Calculated properties

HgCd3Te4 [P-43m] by r2SCAN (remark: signs depend on the cell's orientation) → second harmonic generation (SHG) coefficient d$_{14}$ 139 pm/V
LaPuO2Br2 [P4mm] by r2SCAN+rVV10 shifted to the HSE06 gap → n$_{o}$(589 nm) 2.12, refractive index along the c axis at 589 nm 2.05
V$_{2}$AlSr$_{3}$O$_{9}$ [P-3m1, trigonal] by r2SCAN+U → absorption cross section per unit volume of a small sphere in water from 400 to 700 nm 5.3 μm²/μm³, absorption cross section per unit volume of a small sphere in water from 700 to 1350 nm 3.2 μm²/μm³
NiFeSb$_{4}$ (100) [P2$_{1}$/c, monoclinic] by r2SCAN → surface energy per unit area 0.7 J/m^2
Sn$_{6}$SbTe$_{3}$S$_{2}$ [C2/m, monoclinic] by r2SCAN+rVV10 → ΔE$_{f}$ -0.2 eV per atom
Zr$_{8}$N$_{5}$ [P-4m2, tetragonal] by r2SCAN → EPC constant λ 0.40, relative contribution of the three lowest phonon branches to λ 19 %, SC transition temperature (Tc) 0.42 K, anisotropic T$_{c}$ 0.40 K, critical temperature T$_{c}$ estimated with McMillan's equation 0.52 K, critical temperature T$_{c}$ estimated with the Allen–Dynes equation 0.53 K
Sr2FeAsO6 [I4/m], spins ferromagnetic by HSE06 → calculated VBM–CBM gap 2.5 eV
BiMg$_{3}$N [Pm-3m, cubic], O substitutional on Bi by r2SCAN with HSE06 band edges → emission bandwidth at 300 K for hole capture by a center of charge 0 0.37 eV
HfRhAg$_{2}$O$_{5}$ [P1, triclinic] by r2SCAN (remark: the magnetic order is undecided) → magnetic moment 0.1 μB per atom
ZnLiPS$_{4}$ [I-4, tetragonal] by r2SCAN → shear elastic modulus 16.9 GPa, elastic modulus 43.4 GPa, Poisson coefficient 0.29, crystallographic density D$_{x}$ 2.57 g/cm3, bulk modulus of elasticity 33.6 GPa, universal anisotropy factor A$_{U}$ 1.2
FeFr$_{2}$F$_{6}$ [I4/mmm, tetragonal] by r2SCAN+U → Curie point 0.79 K, T$_{ord}$ (mean field) 1.2 K, Weiss constant θ 1.2 K, total magnon bandwidth W$_{mag}$ 0.46 meV, magnon stiffness constant D 0.75 meV Å², exchange stiffness A 0.01 pJ/m
ZnTaNb$_{6}$ [I4/mmm, tetragonal] by PET-OMat-S (machine-learned potential) → lowest zone-center optical phonon frequency (negative if imaginary) 84.02 cm^-1
cubic KBr(100) on cubic ErAuSn(110), fit 3 by r2SCAN+rVV10 → work of separation 0.543 J/m^2, minimum interfacial distance 2.90 Å, interfacial dipole shift -1.58 eV
cubic LiCl(100)/cubic SrO(100) heterojunction by r2SCAN+rVV10 with HSE06 band edges → valence band lineup (LiCl measured from SrO) -0.371 eV, conduction band lineup (LiCl measured from SrO) 2.75 eV
ZnMgGeS$_{4}$ [I-4, tetragonal], -2.4% axial strain in the [110] direction by r2SCAN+SOC → mean atomic volume 22 Å3/atom
NdScO3 [Pnma] by r2SCAN shifted to the HSE06 gap → refractive index in the long-wavelength limit 2.03, high-frequency relative permittivity 4.13, refractive index at 589 nm 2.07, zero-frequency electronic birefringence Δn(0) 0.047, Δn(589 nm) 0.050, Abbe's number 43 [measured: NdScO3 (Pnma): refractive index = 2.15 (film, ellipsometry at 400 nm)]